Calculated properties

crystal & space group & case & theory & remark & result & experimental value \\
\hline
rhombohedral ordered In$_{0.75}$Al$_{0.25}$P & R$\bar{3}$m & +3% uniaxial strain along [0001] & r2SCAN meta-GGA & doubtful & mean density of states in a window of roughly ±0.2 eV centred on E$_F$ 0.457 states/eV per atom; strain energy 5.746 meV atom⁻¹ & - \\
orthorhombic Sc$_2$Se$_3$ & Fddd & - & HSE06 + spin-orbit coupling & - & electrical conductivity per relaxation time σ/τ of the undoped material at 600 K 2.3e-05 ×10¹⁸ per Ω m s; electrical conductivity per relaxation time σ/τ of the undoped material at 900 K 0.0029 ×10¹⁸ per Ω m s & - \\
orthorhombic LuNiSn & Pnma & - & r2SCAN meta-GGA & - & bare Drude plasma energy 3.87 eV; smallest eigenvalue of the unscreened plasma frequency tensor 3.46 eV; lowest plasmon energy 15.11 eV; solar energy absorption of an opaque layer 49 %; T$_{lum}$ (film thickness 10 nm) 32 %; hyperbolic window width 0.00 eV & - \\
rhombohedral CaPuBr$_6$ & R$\bar{3}$ & - & r2SCAN+U & - & average volume of calcium atoms by Bader partitioning 14.2 Å^3; average volume of plutonium atoms by Bader partitioning 19.3 Å^3; average volume of bromine atoms by Bader partitioning 39.8 Å^3 & - \\
cubic ZrCu$_2$Zn & Fm$\bar{3}$m & - & r2SCAN meta-GGA & - & enthalpy of formation -0.25 eV per atom & - \\
Li15Ge4 & I-43d & - & r2SCAN meta-GGA & - & average volume of lithium atoms by Bader partitioning 4.0 Å^3; average volume of germanium atoms by Bader partitioning 60.9 Å^3 & - \\
tetragonal Mn$_4$Co$_3$ & I4/mmm & - & r2SCAN meta-GGA & - & average volume per atom 11.9 Å³ per atom & - \\
orthorhombic Ba$_2$PdZrSe$_5$ & Cmc2$_1$ & - & r2SCAN+rVV10 & - & Bader partial charge averaged over Ba sites 1.42 e; Bader partial charge averaged over Pd sites 0.02 e; Bader partial charge averaged over Zr sites 2.02 e; Bader partial charge averaged over Se sites -0.98 e & - \\
Mg3V2O8 & Cmce & (130) surface, ending in O (out of MgO2) over MgO (out of MgVO), half a plane of O, V (out of MgVO), O, MgO (out of MgO2) and O & r2SCAN meta-GGA & - & position of filled surface states above the valence band edge 1.00 eV; directionally averaged tensile surface stress 0.2 N/m & - \\
ScVO4 & Cmcm & - & HSE06 hybrid DFT & - & average volume per atom 13.1 Å³ per atom & ScVO4 (I41/amd): volume = 11.79 Å³/atom (296 K, diffraction) \\
MgGaRhO4 & Imma & - & r2SCAN meta-GGA & - & effective mass of holes in the c direction 1.7 m₀; m$_h$* along a 2.1 m₀; b-axis hole mass m$_h$,b 2.2 m₀ & - \\
CdAs2 & I4122 & - & r2SCAN+rVV10 & - & Pugh ratio (K/G) 2.18; longitudinal sound velocity 3.63 km s⁻¹; speed of sound (transverse waves) 1.94 km s⁻¹; average sound velocity 2.17 km s⁻¹; characteristic Debye temperature Θ 221 K; theoretical minimum κ$_L$ 0.49 W/m-K & - \\
tetragonal ThOs$_2$Ge$_2$ & I4/mmm & - & r2SCAN meta-GGA & - & Th 6d contribution to N(E$_F$) in states per eV per Th atom 0.52; Th 5f contribution to N(E$_F$) in states per eV per Th atom 0.28; Os 5d contribution to N(E$_F$) in states per eV per Os atom 0.53; Ge 4s contribution to N(E$_F$) in states per eV per Ge atom 0.025; Ge 4p contribution to N(E$_F$) in states per eV per Ge atom 0.15 & - \\
orthorhombic Zr$_3$RuO & Cmcm & dilute Cu solute & r2SCAN meta-GGA & it replaces Ru & enthalpy of solution at saturation -0.16 eV; relaxation volume ΔV$_{rel}$ -1.7 Å³ per solute atom & - \\
rhombohedral Li$_3$Tl$_3$PtO$_8$ & R$\bar{3}$m & - & r2SCAN meta-GGA & - & conduction-band effective mass 0.57 m₀ & - \\
hexagonal Mg$_3$Pt$_3$Al$_2$ & P6$_3$/mcm & - & SCAN & - & mean density of states in a window of roughly ±0.4 eV centred on E$_F$ 0.353 states/eV per atom & - \\
monoclinic SrSnV$_2$O$_8$ & C2/c & at 300 K & r2SCAN meta-GGA & - & κ$_L$ along a 1.5 W/m-K; κ$_L$ along b 2.3 W/m-K; κ$_L$ along c 1.5 W/m-K & - \\
monoclinic NpI$_4$ & C2/c & - & r2SCAN+rVV10 shifted to the HSE06 gap & - & refractive index n at 33° from [100] (λ = 589 nm) 2.41; index of refraction at 6° to the b-axis for a wavelength of 589 nm 2.59; index of refraction at 589 nm for light polarized 34° from the c-axis 2.72 & - \\
Al4TiO8 & C2/m & Cl on O's site, site 4i at 0.44 0 0.08 & r2SCAN with HSE06 band edges & further charges may be stable & (+/0) charge transition level above the VBM 3.01 eV; (+/0) charge transition level below the CBM 1.17 eV & - \\
pyrite-type PbO$_2$ & Pa$\bar{3}$ & - & r2SCAN meta-GGA & - & real dielectric function ε$_1$(633 nm) 6.4; ε$_2$ at 633 nm 2.7 & - \\
cubic Ba$_2$FeSbO$_6$ & Fm$\bar{3}$m & - & r2SCAN+U & - & abs(m$_{spin}$) on Fe (SOC) 4.02 μ_B & - \\
orthorhombic BaYSi$_2$ & Cmcm & - & r2SCAN meta-GGA & - & logarithmic volume derivative of the magnetic moment 0.61; B 50.9 GPa & - \\
monoclinic LiCu$_4$Cd$_{10}$Ga$_5$S$_{20}$ & P2 & - & HSE06 hybrid DFT & - & calculated lowest direct bandgap 1.77 eV; calculated fundamental gap including spin–orbit effects 1.65 eV & - \\
Ga₂ZnFeBa & P4/mmm & - & r2SCAN meta-GGA & - & principal EFG component V$_{zz}$ at the Ba site 0.78 ×10²¹ V/m²; η$_Q$(Ba) 0.00; magnitude of the Ba quadrupole coupling constant 4.45 MHz; maximum barium nuclear quadrupole resonance (NQR) frequency 2.23 MHz; principal EFG component V$_{zz}$ at the Fe site -1.55 ×10²¹ V/m²; η$_Q$(Fe) 0.00 & - \\